Simulation summary

## LaNdThAl6 in P6mm, pH: 7
a Pourbaix diagram (r2SCAN, with tabulated energies of ions and oxides) results
driving force to decompose in water at pH 7 and 0 V: 4.69 eV per atom
share of its atoms other than O and H that dissolve or leave as gas at pH 7 and 0 V: 22 %
volume of the solids with oxygen that it turns into at pH 7 and 0 V, over its own: 1.5

## alpha-Mg3Sb2
LAK results
volume: 27 Å³/atom
experimental value: volume 26.18 Å³/atom (diffraction)

## Hf2BCl2 in R-3m
r2SCAN+rVV10 results
magnetic moment: 0.0 μB/atom

## MgScGe in P4/nmm, #129
DFT-r2SCAN results
bulk modulus: 75 GPa

## L12 Pt3Y, compare: elements
DFT (LDA) results
volume in LDA: 16.39 Å³ per atom
formation energy in LDA: -1.024 eV per atom
experimental value: volume 16.93 Å³/atom (diffraction), formation enthalpy -347.6 kJ/mol, or -0.9007 eV/atom (direct synthesis calorimetry)

## Y3Al4C5 in P63/mmc
DFT-r2SCAN results
magnetic moment: 0.1 μB/atom

## Ba4S3Cl2 in C2/m
DFT-r2SCAN results
formation energy: -2.5 eV/atom

## La2ScAlO6 in R-3
DFT-PBEsol results
static dielectric constant: 34

## FeH(OH)F2·H2O in C2/m, #12
r2SCAN+rVV10 results
density: 2.93 g/cm³
cohesive energy: 3.86 eV/atom

## Mo2NbZr in Fm-3m, #225
DFT-PBEsol results
Drude plasma energy (mean over directions): 8.216 eV
resistivity times mean free path, ρλ (mean over directions): 5.240 10⁻¹⁶ Ω m²
Poisson's ratio (Hill average): 0.391
longitudinal speed of sound in a polycrystal: 5.291 km/s
transverse speed of sound in a polycrystal: 2.235 km/s
elastic Debye temperature: 292.3 K

## Mn3Ti5O12 in P1
r2SCAN+U results
remark: the magnetic order is undecided
largest atomic moment: 4.14 μB
magnetisation: 0.16 T
lead of parallel spins over the best other order: -22.1 meV per magnetic atom

## C3N4 in I-42m
DFT-r2SCAN results
magnetic moment: 0.0 μB/atom

## GeAs2 in Pnma, #62
DFT-r2SCAN results
remark: without LO-TO splitting
highest zone-center phonon: 281 cm-1

## Cu2BiLaS4 in P21, #4
DFT-r2SCAN results
volume: 21 Å³/atom

## double perovskite NbScBa2O6
DFT-HSE06 results
computed least direct gap: 4.23 eV

## CsTaO4H2 in Ama2, #40
DFT-r2SCAN results
computed band gap: 3.7 eV